Calculated properties

## Pb2BiAuTe2S3 (Pmmn, No. 59)
r²SCAN+rVV10 results
mean atomic volume: 26.5 Å3/atom
measured: volume = 26.33 Å³/atom (293 K, diffraction)

## Cu3Zn3Te2O12 (I213, No. 199)
r²SCAN+U results
magnitude of the Zn quadrupole coupling constant: 28.2 MHz
Zn NQR frequency ν_NQR (highest line): 8.43 MHz
EFG Vzz (Te): 1.02 ×10²¹ V/m²
quadrupole asymmetry parameter for tellurium: 0.00

## MoTi3CN (Amm2, No. 38)
HSE06 hybrid DFT results
mean atomic volume: 12.3 Å3/atom

## (110)-oriented CaSb2F8 surface (C2/m, No. 12), F termination above F and Sb, from the bulk band edges
r²SCAN+rVV10 results
surface ionization potential (IP): 7.26 eV

## Sc2ZrNi4Ge2Si2 (Immm)
r2SCAN meta-GGA results
PDOS(EF) of scandium 3d orbitals per eV per atom of Sc: 0.57
PDOS(EF) of zirconium 4d orbitals per eV per atom of Zr: 1.15
PDOS(EF) of nickel 3d orbitals per eV per atom of Ni: 0.79
PDOS(EF) of germanium 4s orbitals per eV per atom of Ge: 0.014
PDOS(EF) of germanium 4p orbitals per eV per atom of Ge: 0.41
PDOS(EF) of silicon 3p orbitals per eV per atom of Si: 0.26

## La2YZnO (P4/mmm, No. 123)
r2SCAN meta-GGA results
number of 5d electrons per lanthanum atom in filled states: 2.3
centre of gravity of the occupied La 5d states with respect to the Fermi energy: -1.42 eV
number of 4f electrons per lanthanum atom in filled states: 0.1
centre of gravity of the occupied La 4f states with respect to the Fermi energy: -2.15 eV
number of 4d electrons per yttrium atom in filled states: 1.9
centre of gravity of the occupied Y 4d states with respect to the Fermi energy: -1.56 eV

## In2AuAlSb2P2 (P1, No. 1)
PET-OMat-S (machine-learned potential) results
mean atomic volume: 27.0 Å3/atom

## MnPtZnGa (I-4m2)
r2SCAN meta-GGA results
magnetic moment: 0.00 μB per atom

## Nd2MgRuO6 (P21/c, No. 14)
r2SCAN meta-GGA results
elastic stiffness C11: 257 GPa
elastic stiffness C12: 143 GPa
elastic stiffness C13: 128 GPa
elastic stiffness C22: 177 GPa
elastic stiffness C23: 158 GPa
elastic stiffness C33: 239 GPa

## KLiPa2S5 (I4/mcm, No. 140)
r2SCAN meta-GGA results
EFG Vzz (K): -0.44 ×10²¹ V/m²
quadrupole asymmetry parameter for potassium: 0.00
magnitude of the K quadrupole coupling constant: 0.640 MHz
K NQR frequency ν_NQR (highest line): 0.320 MHz
EFG Vzz (Li): -0.077 ×10²¹ V/m²
quadrupole asymmetry parameter for lithium: 0.00

## TiMnPt2 (P4/mmm, No. 123)
r2SCAN meta-GGA results
average QTAIM charge of Ti: 1.51 e
average QTAIM charge of Mn: 0.72 e
average QTAIM charge of Pt: -1.12 e

## ordered ScHf0.5Ti0.5P2 (P2/m, No. 10)
r2SCAN meta-GGA results
shear modulus μ: 80.1 GPa
Young modulus: 197 GPa
Poisson ratio (ν): 0.23
crystallographic density Dx: 5.18 g cm⁻³
bulk modulus: 122 GPa
Ranganathan–Ostoja-Starzewski anisotropy index: 0.63

## AgMn2GeTe4 (I-42m, No. 121)
r²SCAN+rVV10 results
distance between the nearest manganese and tellurium atoms: 2.70 Å
distance between the nearest germanium and tellurium atoms: 2.73 Å
distance between the nearest silver and tellurium atoms: 2.78 Å

## AlP(110) [F-43m] covered by ScAlN2(110) [Pmc21] [wurtzite (10-10)]
r²SCAN+rVV10 results
interfacial work of separation: 1.41 J m-2
shortest interatomic distance across the interface: 1.75 Å
dipole-induced potential shift at the interface: -2.23 eV

## C16H8I2N2O2 (P21/c, No. 14)
r²SCAN+rVV10 shifted to the HSE06 gap results
theoretical blueshift of the absorption onset from the bandgap: 0.15 eV
photon energy hν at the 10 per micron onset of direct absorption: 1.68 eV
589 nm absorption coefficient due to k-conserving transitions: 0.00 per μm
ideal solar conversion efficiency of a 0.5 micron thick PV cell without phonon-assisted absorption: 18.5 %

## Mg4PdPt2 (R-3m)
MACE-MPA-0 (machine-learned potential) results
mean atomic volume: 17.9 Å3/atom

## La2SiO5 (C2/c, No. 15), phosphorus atom occupying a silicon lattice site, Wyckoff position 8f (0.17, 0.4, 0.56), at the chemical potential limit most favorable to the defect
r²SCAN with HSE06 band edges results
remark: further charges may be stable
formation energy in the +1 charge state with the Fermi level at the valence band maximum: -3.44 eV
formation energy in the -1 charge state with the Fermi level at the valence band maximum: 6.10 eV

## NbSbO5 (P4/nmm)
rSCAN results
theoretical bandgap: 2.71 eV

## Li2ScPaS4 (P2/m, No. 10)
r2SCAN meta-GGA results
absolute local spin moment on Sc including SOC: 0.21 μ_B
absolute local spin moment on Pa including SOC: 0.91 μ_B

## Sr(SeH)Br (C2/m)
HSE06 hybrid DFT results
theoretical bandgap: 4.30 eV

## PdCu4 (P42/m, No. 84), neutral vacancy on the copper sublattice, 2f position, fractional coordinates 0.5, 0.5, 0.25, Cu-rich chemical potential
r2SCAN meta-GGA results
defect formation energy without geometry optimisation: 1.16 eV
net moment change: 0.0 μ_B

## InBSb2 (P-4m2, No. 115), under uniaxial strain of -1% in the [100] direction
r²SCAN+D4 results
DOS within ~0.2 eV of EF: 0.079 states/eV per atom
strain-induced change in total energy: 0.733 meV atom⁻¹
uniaxial stress (+ tensile, − compressive): -0.857 GPa

## LiErS2 (R-3m, No. 166)
r²SCAN shifted to the HSE06 gap results
ordinary index no at 589 nm (E ⊥ c): 2.45
refractive index for 589 nm light polarised parallel to the c-axis: 2.34

## Sn(100) on a rock salt-structured TaN(001) substrate
r²SCAN+rVV10 results
θc: 0 degrees
interlayer distance at the interface: 2.71 Å

## C7H14Ag2N4S2 (P-1, No. 2)
r²SCAN+rVV10 results
elastic stiffness C11: 31.3 GPa
elastic stiffness C12: 13.0 GPa
elastic stiffness C13: 14.9 GPa
elastic stiffness C22: 24.7 GPa
elastic stiffness C23: 13.6 GPa
elastic stiffness C33: 20.0 GPa

## Ca2Bi2O2S3 (C2/m), holes
r²SCAN + spin-orbit coupling results
highest power factor normalised by the relaxation time at room temperature: 5.1 ×10¹⁰ W/(m K² s)
highest power factor normalised by the relaxation time at 600 K: 16 ×10¹⁰ W/(m K² s)
highest power factor normalised by the relaxation time at 900 K: 27 ×10¹⁰ W/(m K² s)

## ordered Cs0.5Rb0.5KAuSb (Pm, No. 6)
r2SCAN meta-GGA results
mean atomic volume: 37.4 Å3/atom

## La2NiIr3Ge4 (P-4m2)
r2SCAN meta-GGA results
magnitude of the Ni quadrupole coupling constant: 17.1 MHz
Ni NQR frequency ν_NQR (highest line): 8.55 MHz

## ordered In0.5Al0.5P (I-42d, No. 122)
r2SCAN meta-GGA results
remark: signs depend on the cell's orientation
piezoelectric charge coefficient d14: 0.7 pC/N
piezoelectric charge coefficient d36: 0.2 pC/N

## ordered PbSe0.2Te0.8 (C2/m, No. 12)
HSE06 hybrid DFT results
theoretical bandgap: 1.08 eV

## NbO(SeO3)F (C2/c, No. 15)
r²SCAN+rVV10 results
theoretical smallest direct band-gap energy Eg,dir: 2.75 eV

## La4Si2O7Se3 (I41/amd, No. 141), selenium-on-silicon antisite
HSE06 hybrid DFT results
transition level (0/-2) above Ev: 1.24 eV
transition level (0/-2) below Ec: 2.09 eV
transition level (-2/-4) above Ev: 1.99 eV
transition level (-2/-4) below Ec: 1.34 eV